Experimental results

- La2B5H9C4O15 (Cc, Z = 4, 293 K, diffraction): cell volume V (measured) 1404 Å³
- NiS (millerite, R3m, hexagonal axes, 18 atoms per cell, 298 K, X-ray diffraction): cell volume V (measured) 252.4 Å³